First-principles data

## PtS2 (space group P-3m1), sheet, 4 layers
PBE+D3(BJ) results
cleavage energy: 0.62 J/m2

## half-Heusler TiNiSi
SCAN results
hole mass (harmonic mean over directions): 1.039 m_e

## LiCuNb2O6 (space group R3)
r2SCAN+rVV10 results
formation energy: -2.48 eV/atom

## AlB2-type MgB2 (space group P6/mmm), -1.6% biaxial strain in the (11-20) plane
DFT (r2SCAN) results
resistivity at 300 K: 5.7 μΩ cm
measured: unstrained MgB2 (AlB2 type, P6/mmm): resistivity = 10 μΩ cm (300 K, clean sample)

## antifluorite dilithium telluride (space group Fm-3m), at 3 GPa
r2SCAN+rVV10 results
volume: 20.8 Å³/atom
measured: Li2Te (Fm-3m) at ambient pressure: volume = 22.93 Å³/atom (diffraction)

## SrHBr (space group P4/nmm)
an estimate of Eu²⁺'s light (r2SCAN+U ΔSCF and a learned potential's force constants, scaled to measurement) results
estimated energy of Eu²⁺'s 5d-4f emission: 2.14 eV

## Pb2SnS2Se (space group P-3m1)
rev-vdW-DF2 results
elastic constant C44: 43.68 GPa
Poisson's ratio (Hill average): 0.257
longitudinal speed of sound in a polycrystal: 3.647 km/s
transverse speed of sound in a polycrystal: 2.085 km/s
elastic Debye temperature: 227.9 K

## ScCuS2 (space group P3m1), +1.6% uniaxial strain along [0001]
DFT (PBEsol) results
volume: 17.7 Å³/atom
measured: unstrained ScCuS2 (P3m1): volume = 18.40 Å³/atom (diffraction)

## TaHfN (space group P4/nmm)
PET-OMAD-S (machine-learned potential) results
remark: without LO-TO splitting
highest zone-center phonon: 494 cm-1

## Th2N2BrCl (space group P4mm)
DFT (r2SCAN) results
formation energy: -2.33 eV/atom

## KPt2Si2 (space group I4/mmm)
DFT (r2SCAN) results
density: 8.45 g/cm³
cohesive energy: 4.84 eV/atom
states at Fermi level: 0.411 per eV per atom

## MgSi2B12 (space group Pnma)
an optimally tuned hybrid results
calculated band gap: 2.81 eV

## rocksalt lead(II) telluride (space group Fm-3m)
DFT-LDA results
bulk modulus: 49 GPa
measured: bulk modulus = 39.8 GPa

## Na2ZrI6 (space group P-31m)
DFT (r2SCAN) results
magnetic moment: 0.00 μB/atom

## VCrPt2 (space group P4/mmm), double counting: fixed, kelvin: 600
PBEsol+DMFT at 600 K with a fixed double counting results
magnetic ions' share of the states at the poorer edge of the gap by DMFT, taken as 0 if there is no gap or a wide band sets it: 0.0 %

## NiMn2GeO6 (space group R3)
r2SCAN+rVV10 results
density: 5.76 g/cm³
energy above competing phases: 27 meV/atom
cohesive energy: 5.17 eV/atom

## Hf3ZrO8 (space group Amm2), neutral native hafnium interstitial (Hf_{i}), 24-atom cell
HSE06@PBE results
calculated widest gap near the Fermi level: 3.133 eV
calculated gap between filled and empty levels: 1.643 eV

## TiGe (space group Fm-3m)
DFT (PBE) results
volume: 17.5 Å³/atom

## Pt3In4 (space group C2/m)
DFT (r2SCAN) results
volume: 20.8 Å³/atom

## LuPt2Si2 (space group P4/nmm)
DFT (r2SCAN) results
density: 12.33 g/cm³
energy above competing phases: -16 meV/atom
cohesive energy: 6.09 eV/atom
states at Fermi level: 0.45 per eV per atom

## Li2HfI6 (space group P-31m)
r2SCAN+rVV10 results
density: 5.34 g/cm³
energy above competing phases: 63 meV/atom
cohesive energy: 3.21 eV/atom

## TiSiC2 (space group P3m1)
LAK results
remark: doubtful: it includes the strain energy of another functional's geometry
formation energy: -0.18 eV/atom

## ZnSiO3 (zinc metasilicate) (space group Cmme), compare: mixture
DFT-LDA results
volume in LDA: 13.59 Å³ per atom
formation energy in LDA: -2.516 eV per atom
measured: ZnSiO3 (C2/c): volume = 11.05 Å³/atom (diffraction); ZnSiO3 (phase not stated): formation enthalpy = -294.6 kcal/mol (298 K)

## ScI3 (scandium triiodide) (space group P63/mmc)
hybrid DFT (HSE06) results
calculated least direct gap: 2.32 eV

## Fe2Ir2Al (space group I4/mmm)
DFT (PBE) results
density: 13.00 g/cm³
energy above competing phases: 35 meV/atom
cohesive energy: 5.96 eV/atom
states at Fermi level: 0.68 per eV per atom

## LiSrSb (space group Pnma)
HSEsol results
magnetic moment: 0.00 μB/atom

## Ba2ScOsO6 (space group R-3m)
DFT (r2SCAN) results
calculated least direct gap: 1.17 eV

## FeCrO4Br (space group Imm2)
r2SCAN+U+rVV10 results
volume: 16.8 Å³/atom

## Sc3In (space group Pmmn)
DFT (r2SCAN) results
calculated band gap: 0.00 eV

## CsScO2 (space group P63mc)
DFT (PBE) results
calculated least direct gap: 2.74 eV

## Na4SiO4 (tetrasodium orthosilicate) (space group P-43n)
hybrid DFT (HSE06) results
calculated least direct gap: 5.46 eV
density: 2.79 g/cm³
energy above competing phases: 38 meV/atom
measured: Na4SiO4 (hexagonal): density = 2.5 g/cm³

## TaNSe (space group R-3m)
r2SCAN+rVV10 results
exfoliation energy: 20.3 meV/Å²